crystal & space group & system & experimental value & theory & V/N [A^3/atom] \\
\hline
Nb3SnC & Cmcm & - & - & DFT-r2SCAN & 16.3 \\
rhombohedral potassium phosphide (KP$_{3}$) & R3, rhombohedral & - & - & DFT-r2SCAN & 28.4 \\
tetragonal intermetallic LaNb$_{2}$Al$_{4}$ & I4/mmm, tetragonal & - & - & PET-MAD-S 1.6 (machine-learned potential) & 19.3 \\
orthorhombic Pd$_{2}$AgY$_{3}$Si$_{2}$Ge & Amm2, orthorhombic & +3% uniaxial strain along [100] & - & SevenNet-0 (machine-learned potential) & 19.7 \\
rhombohedral Te$_{2}$O$_{3}$F$_{3}$ & R-3, rhombohedral & - & - & r²SCAN+rVV10 & 14.9 \\
orthorhombic intermetallic LaMnAl$_{4}$ & Pmma, orthorhombic & - & - & DFT-PBEsol & 18.3 \\
tetragonal Ta$_{2}$Bi$_{2}$PbO$_{9}$ & - & - & - & SevenNet-l3i5 (machine-learned potential) & 14.0 \\
A15 AuZr$_{3}$ & - & - & volume 20.64 Å³/atom (diffraction) & MACE-MPA-0 (machine-learned potential) & 20.6 \\
monoclinic rubidium cerium thorium selenide (Rb$_{2}$CeThSe$_{4}$) & P2/m, monoclinic & - & - & r²SCAN+rVV10 & 32.2 \\
trigonal indium bismuth selenide (In$_{2}$Bi$_{2}$Se$_{5}$) & P-3m1, trigonal & -3% biaxial strain in the (0001) plane & - & BEEF-vdW & 29.0 \\
tetragonal yttrium bismuth oxide (YBiO$_{4}$) & I4$_{1}$/a, tetragonal & - & - & DFT-r2SCAN & 13.2 \\
rhombohedral PbCd$_{3}$SeTe$_{3}$ & R3m, rhombohedral & - & - & DFT-r2SCAN & 36.1 \\